First-principles data

DFT (r2SCAN) gives monoclinic Rb₃Nb₂AsSe₁₁ (#9) a formation energy per atom of -0.88 eV/atom. r²SCAN+rVV10 gives monoclinic HfGe₂F₈ (#12) a formation energy per atom of -3.01 eV/atom. DFT (r2SCAN) predicts that cubic BaLaIn₄ (#216) has a formation energy per atom of -0.57 eV/atom. r²SCAN+rVV10 gives monoclinic Cs₃PmEr₂S₆ (#12) a formation energy per atom of -2.16 eV/atom. In experiments on ThN (Fm-3m), the formation enthalpy is -379 kJ/mol (298.15 K, derived from the decomposition pressure of Th3N4). DFT (r2SCAN) gives rock-salt ThN (Fm-3m) a formation energy per atom of -1.73 eV/atom. DFT (PBEsol) predicts that monoclinic NaSiH (#11) has a formation energy per atom of -0.07 eV/atom. hybrid DFT (HSE06) predicts that monoclinic Zn₂Si₂PAs₃ (#5) has a formation energy per atom of -0.31 eV/atom. DFT (r2SCAN) predicts that SrCu5Al7 (Imm2) has a formation energy per atom of -0.27 eV/atom. DFT (r2SCAN) gives tetragonal CaIrGe₂Si (#107) a formation energy per atom of -0.56 eV/atom. r²SCAN+U gives monoclinic cobalt pyrovanadate (#14) a formation energy per atom of -2.01 eV/atom. DFT (r2SCAN) gives tetragonal Y₃CoRu₂ (#123) a formation energy per atom of -0.24 eV/atom. DFT (r2SCAN) gives orthorhombic Hg₂Mg₂STe₃ (#47) a formation energy per atom of -0.56 eV/atom.